{"compound": "ZrS3", "space_group": "P21/m", "method": "PBE0", "formation energy [eV per atom]": -1.39, "measured": "formation enthalpy -619.8 kJ/mol (powder, assessed value from Chemical Thermodynamics of Zirconium)"}